First-principles data

[r2SCAN meta-GGA] Li3Tl (space group Fm-3m): lattice constant a = 6.641 Å, ρ = 5.107 g/cc, average nearest-neighbor distance = 2.876 Å, minimum distance from Li to its nearest neighbors = 2.876 Å, distance from lithium to the furthest atom in its first coordination sphere = 2.876 Å; vs measured: a = 6.671 Å (Fe3Al type (D0_3))
[r2SCAN meta-GGA] TiSnO4 (space group #65): lattice constant a = 6.618 Å, lattice constant b = 6.643 Å, c lattice constant = 3.071 Å, ρ = 5.670 g/cc, average nearest-neighbor distance = 1.981 Å, average distance from Ti to its 6 nearest neighbors = 1.972 Å
[HSE06 hybrid DFT] cubic GaMo4S8: lattice constant a = 9.739 Å; vs measured: a = 9.74 Å (diffraction)
[r2SCAN+D3(BJ)] C8H6F3NO (space group #2), at a pressure of 3 GPa: lattice constant a = 4.780 Å, lattice constant b = 6.773 Å, c lattice constant = 10.45 Å, ρ = 1.986 g/cc, average nearest-neighbor distance = 1.176 Å, minimum distance from F to its nearest neighbors = 1.343 Å
[HSE06 hybrid DFT] KNa2ScBr6 (space group #146), La at the Sc position, substitution level 1/4: lattice constant a = 7.495 Å, c lattice constant = 20.50 Å, doped-site bond distance d_avg, averaged over the 6 nearest neighbours = 2.945 Å, relative change in mean atomic volume = 2.388 %
[r2SCAN meta-GGA] RbScF2Cl2 (space group #123): lattice constant a = 4.046 Å, c lattice constant = 8.514 Å, ρ = 2.851 g/cc, average nearest-neighbor distance = 2.403 Å, mean nearest-neighbour (NN) separation for chlorine = 2.495 Å
[r2SCAN meta-GGA] TaW6Ru (space group #123): lattice constant a = 4.479 Å, c lattice constant = 6.329 Å, ρ = 18.12 g/cc, average nearest-neighbor distance = 2.739 Å
[HSE06 hybrid DFT] Ca4AsS2Cl (space group #139): lattice constant a = 5.778 Å, c lattice constant = 11.75 Å, ρ = 2.834 g/cc, average nearest-neighbor distance = 2.863 Å
[r2SCAN meta-GGA] Cd4STe3 (space group Amm2), Se substituting for S, 1 in 4: lattice constant a = 4.529 Å, lattice constant b = 9.072 Å, c lattice constant = 12.79 Å, doped-site bond distance d_avg, averaged over the 4 nearest neighbours = 2.715 Å, relative change in mean atomic volume = 0.768 %
[rev-vdW-DF2] PtHg2 (space group P4/mmm): lattice constant a = 4.773 Å, c lattice constant = 2.966 Å; vs measured: a = 4.687, c = 2.913 Å (diffraction)
[r2SCAN+D3(BJ)] TiSnSSe3 (space group Cm), -1% biaxial strain in the (100) plane: lattice constant a = 13.83 Å, lattice constant b = 3.590 Å, c lattice constant = 6.421 Å, ρ = 5.102 g/cc, average nearest-neighbor distance = 2.545 Å, minimum distance from Ti to its nearest neighbors = 2.407 Å
[r2SCAN meta-GGA] Sc5TeSe5 (space group #2): lattice constant a = 5.546 Å, lattice constant b = 6.730 Å, c lattice constant = 7.803 Å
[HSE06 hybrid DFT] FrAt (space group Pm-3m): lattice constant a = 4.805 Å
[HSE06 hybrid DFT] keatite (silica) (space group #96), S at the O position (site 1 of 3), substitution level 1/24: lattice constant a = 7.503 Å, c lattice constant = 9.098 Å, doped-site bond distance d_avg, averaged over the 2 nearest neighbours = 2.103 Å, relative change in mean atomic volume = 0.158 %
[HSE06 hybrid DFT] Ca4SbBr5 (space group #12), uniaxial [010] strain of -1.5%: lattice constant a = 18.76 Å, lattice constant b = 4.312 Å, c lattice constant = 8.689 Å, ρ = 3.328 g/cc, average nearest-neighbor distance = 2.965 Å, minimum distance from Br to its nearest neighbors = 2.904 Å
[HSE06 hybrid DFT] ordered MgS0.5Se0.25Te0.25 (space group #38): lattice constant a = 4.202 Å, lattice constant b = 8.410 Å, c lattice constant = 11.81 Å, ρ = 2.926 g/cc, average nearest-neighbor distance = 2.522 Å
[DFT (PBEsol)] Ba5YC6 (space group #12), uniaxial [010] strain of +0.75%: lattice constant a = 6.727 Å, lattice constant b = 12.17 Å, c lattice constant = 7.016 Å, ρ = 5.240 g/cc, average nearest-neighbor distance = 2.582 Å, minimum distance from C to its nearest neighbors = 2.353 Å
[r2SCAN+D3] chalcopyrite AgFeSe2 (space group I-42d): lattice constant a = 5.894 Å, c lattice constant = 10.844 Å
[DFT (PBEsol)] Cu2AuSn (space group P4/mmm): lattice constant a = 4.046 Å, c lattice constant = 3.764 Å, ρ = 11.93 g/cc, average nearest-neighbor distance = 2.763 Å
[HSE06 hybrid DFT] YAlO2S (space group P4mm): lattice constant a = 3.643 Å, c lattice constant = 5.464 Å, ρ = 4.122 g/cc, average nearest-neighbor distance = 2.046 Å, minimum distance from Al to its nearest neighbors = 1.895 Å, distance from aluminum to the furthest atom in its first coordination sphere = 1.895 Å
[DFT (PBEsol)] Mg5Zn (space group #47), Ag at the Zn position, substitution level 1/12: lattice constant a = 3.126 Å, lattice constant b = 3.134 Å, c lattice constant = 12.78 Å, doped-site bond distance d_avg, averaged over the 12 nearest neighbours = 2.941 Å, relative change in mean atomic volume = 0.041 %
[DFT (PBEsol)] Co4Au5 (space group #139), without spin polarization: lattice constant a = 8.572 Å, c lattice constant = 3.436 Å, ρ = 16.05 g/cc, average nearest-neighbor distance = 2.542 Å
[DFT (PBEsol)] Li3TaSSe3 (space group #160): lattice constant a = 8.594 Å, c lattice constant = 10.95 Å, ρ = 3.348 g/cc, average nearest-neighbor distance = 2.393 Å
[DFT (PBEsol)] BaCuSn (space group #194): lattice constant a = 4.469 Å, c lattice constant = 10.03 Å, ρ = 6.116 g/cc, average nearest-neighbor distance = 2.920 Å
[OFR2] ruthenium sesquisilicide (Ru2Si3) (space group #60): lattice constant a = 11.072 Å, lattice constant b = 8.942 Å, c lattice constant = 5.531 Å; vs measured: a = 10.991, b = 8.905, c = 5.495 Å (diffraction, on the paper's own axes)
[r2SCAN meta-GGA] platinum digermanide (PtGe2) (space group #58), uniaxial [001] strain of +2.4%: lattice constant a = 5.723 Å, lattice constant b = 6.198 Å, c lattice constant = 3.027 Å, ρ = 10.53 g/cc, average nearest-neighbor distance = 2.508 Å, minimum distance from Ge to its nearest neighbors = 2.504 Å; vs measured: PtGe2 (Pnnm): a = 5.779, b = 6.197, c = 2.914 Å (diffraction, on the paper's own axes)
[DFT (PBEsol)] ordered Ga0.5Al0.5P0.5As0.5 (space group #25): lattice constant a = 3.932 Å, lattice constant b = 3.935 Å, c lattice constant = 5.560 Å, ρ = 3.910 g/cc, average nearest-neighbor distance = 2.394 Å, minimum distance from As to its nearest neighbors = 2.437 Å
[r2SCAN+D3(BJ)] I2Br (space group #5), uniaxial [100] strain of +1%: lattice constant a = 7.089 Å, lattice constant b = 5.553 Å, c lattice constant = 12.71 Å, ρ = 4.538 g/cc, average nearest-neighbor distance = 2.757 Å, minimum distance from I to its nearest neighbors = 2.713 Å
[r2SCAN meta-GGA] chalcopyrite cadmium germanium arsenide, Ga at the Cd position, substitution level 1/8: lattice constant a = 5.968 Å, c lattice constant = 11.31 Å, doped-site bond distance d_avg, averaged over the 4 nearest neighbours = 2.518 Å, relative change in mean atomic volume = -0.315 %
[DFT (PBEsol)] InSb-IV (space group Cmcm), Si substituting for In (site 1 of 2), 1 in 12 (remark: doubtful: the cells may differ in a second way, such as a distortion that only some of them made, so their differences needn't come from the stated change): lattice constant a = 6.003 Å, lattice constant b = 6.003 Å, c lattice constant = 18.27 Å, doped-site bond distance d_avg, averaged over the 8 nearest neighbours = 3.216 Å, relative change in mean atomic volume = 0.703 %
[r2SCAN meta-GGA] Sr2MgRh4As3 (space group #21): lattice constant a = 5.950 Å, lattice constant b = 5.952 Å, c lattice constant = 10.57 Å
[r2SCAN+D3(BJ)] 2H-WS2 (space group P63/mmc), at 1.5 GPa: lattice constant a = 3.157 Å, c lattice constant = 12.14 Å, ρ = 7.857 g/cc, average nearest-neighbor distance = 2.400 Å, minimum distance from S to its nearest neighbors = 2.400 Å, distance from sulfur to the furthest atom in its first coordination sphere = 2.400 Å; vs measured: WS2 (hexagonal 2H, P63/mmc) at ambient pressure: a = 3.153, c = 12.343 Å (powder, 300 K, X-ray PDF refinement); WS2 (molybdenite, P63/mmc) at ambient pressure: density = 7.7325 g/cm³ (299 K, X-ray diffraction)